Simulation summary

| crystal | symmetry | system | method | remark | result | observed |
|---|---|---|---|---|---|---|
| PdO2 | Pbcn | - | HSE06 hybrid DFT | - | calculated least direct gap 1.93 eV | - |
| PuClF | P-6m2 | - | HSE06 hybrid DFT | - | calculated least direct gap 1.05 eV | - |
| Ba2PCl | R-3m | - | HSE06 hybrid DFT | - | calculated least direct gap 1.83 eV; calculated band gap with spin-orbit coupling 1.81 eV | - |
| MgTe | F-43m | - | HSE06+D3 | - | calculated least direct gap 3.52 eV; calculated band gap with spin-orbit coupling 3.20 eV; density 3.93 g/cm³; energy above competing phases 68 meV/atom | band gap = 3.6 eV; MgTe (wurtzite, P63mc): density = 3.86 g/cm³ (calculated density) |
| Y3InO6 | R-3 | - | HSE06 hybrid DFT | - | calculated least direct gap 5.37 eV | Y1.5In0.5O3 (alloy, Ia-3): band gap = 4.7 eV (film, UV-vis transmission) |
| PbGd15O24 | R-3 | - | HSE06 hybrid DFT | - | calculated least direct gap 2.26 eV; calculated band gap with spin-orbit coupling 2.15 eV | - |
| Cs4Au3Sn | I-43m | - | HSE06 hybrid DFT | - | calculated least direct gap 1.31 eV; calculated band gap with spin-orbit coupling 1.24 eV | - |
| Fe3V2W(PO4)6 | R3 | - | r2SCAN+U | - | calculated least direct gap 0.83 eV; calculated band gap with spin-orbit coupling 0.72 eV | - |
| PbEr2S4 | Pnma | - | HSE06 hybrid DFT | 4f levels left out | calculated least direct gap 3.20 eV | - |
| K3Pr2PmSe6 | C2/m | - | HSE06 hybrid DFT | 4f levels left out | calculated least direct gap 3.05 eV | - |
| Rb2Sr2(CO3)3 | I213 | - | HSE06 hybrid DFT | - | calculated least direct gap 6.53 eV; calculated band gap with spin-orbit coupling 6.47 eV | - |
| LiSc(CO3)2 | R-3 | - | HSE06 hybrid DFT | - | calculated least direct gap 6.18 eV; calculated band gap with spin-orbit coupling 6.00 eV | - |
| SmBiW2O9 | Pnma | - | HSE06 hybrid DFT | 4f levels left out | calculated least direct gap 4.52 eV; calculated band gap with spin-orbit coupling 4.24 eV; calculated least direct gap with spin-orbit coupling 4.31 eV | - |
| ZnBeTe2 | Cm | - | r2SCAN+rVV10 | - | calculated least direct gap 2.56 eV; calculated band gap with spin-orbit coupling 2.05 eV | - |
| NbVIr2Sn2 | Pm | - | HSE06 hybrid DFT | - | calculated least direct gap 1.34 eV; calculated band gap with spin-orbit coupling 1.12 eV; calculated least direct gap with spin-orbit coupling 1.27 eV | - |
| cotunnite-type BaBr2 | - | using the r2SCAN-rVV10 relaxed structure | HISS | - | calculated least direct gap 5.80 eV | - |
| C10H8Dy2N4O14S | C2/c | - | HSE06 hybrid DFT | 4f levels left out | calculated least direct gap 4.52 eV | - |
| sellaite (MgF2) | - | - | HSE06 hybrid DFT | - | calculated least direct gap 9.47 eV | band gap = 12.4 eV (reflectance) |
| PbNp2O8 | C2/m | - | r2SCAN meta-GGA | - | calculated least direct gap 0.96 eV; calculated band gap with spin-orbit coupling 0.61 eV | - |
| Rb2SrSnO4 | I-4 | - | HSE06 hybrid DFT | - | calculated least direct gap 4.15 eV; calculated band gap with spin-orbit coupling 4.10 eV; calculated least direct gap with spin-orbit coupling 4.13 eV | - |
| CuAuGa2Se4 | I-4 | - | HSE06 hybrid DFT | - | calculated least direct gap 0.86 eV; calculated band gap with spin-orbit coupling 0.79 eV; calculated least direct gap with spin-orbit coupling 0.79 eV | - |
| TlZnAsO4 | P21 | - | HSE06 hybrid DFT | - | calculated least direct gap 4.72 eV; calculated band gap with spin-orbit coupling 4.48 eV | - |
| K2GeO3 | Cmc21 | - | HSE06 hybrid DFT | - | calculated least direct gap 5.03 eV; calculated band gap with spin-orbit coupling 4.92 eV | - |
| PbCdUO6 | P312 | - | HSE06 hybrid DFT | - | calculated least direct gap 2.86 eV | - |
| BaLa2(Te3O8)(TeO3)2 | C2/c | - | HSE06 hybrid DFT | - | calculated least direct gap 4.75 eV; calculated band gap with spin-orbit coupling 4.48 eV; calculated least direct gap with spin-orbit coupling 4.72 eV | - |
| BaC2O4 | P-1 | - | HSE06 hybrid DFT | - | calculated least direct gap 5.05 eV; calculated band gap with spin-orbit coupling 4.87 eV | - |
| BaYbCo4O7 | Cc | - | HSE06 hybrid DFT | - | calculated least direct gap 2.00 eV | - |
| spinel CoCr2O4 | Fd-3m | - | HSE06 hybrid DFT | - | calculated least direct gap 3.86 eV | band gap = 2.5 eV (single crystal, 10 K, optical conductivity onset from reflectivity) |
| C10H20CuN2O4 | P1 | - | HSE06 hybrid DFT | - | calculated least direct gap 4.78 eV | - |
| Cs2AgTaSe4 | Fddd | - | r2SCAN+rVV10 | - | calculated least direct gap 2.53 eV; calculated band gap with spin-orbit coupling 2.39 eV | - |
| ZnGeN2 | Pmc21 | - | r2SCAN meta-GGA | - | calculated least direct gap 1.70 eV | ZnGeN2 (Pna21): band gap = 3.2 eV |
| BaAl2Se4 | P4/nbm | - | r2SCAN+rVV10 | - | calculated least direct gap 3.52 eV | - |